Calculated properties

| Crystal | Symmetry | Functional | Result | lab value |
|---|---|---|---|---|
| rhombohedral P | - | r2SCAN+rVV10 | isochoric heat capacity CV at T = 50 K 2.3 J/(mol K); isochoric heat capacity CV at T = 100 K 9.4 J/(mol K); isochoric heat capacity CV at T = 200 K 18.3 J/(mol K); isochoric heat capacity CV at T = 298 K 21.6 J/(mol K); isochoric heat capacity CV at T = 600 K 24.0 J/(mol K); isochoric heat capacity CV at T = 1000 K 24.6 J/(mol K) | P (α-white, I-43m): heat capacity = 23.2 J/(mol K) (298 K) |
| NbAs | I4₁md, no. 109 | PBEsol+DMFT | electronic specific heat coefficient 0.350 mJ/(mol K²) | Sommerfeld coefficient = 0.09 mJ/(mol K²) (below 7 K, by thermal relaxation calorimetry, on three single crystals together) |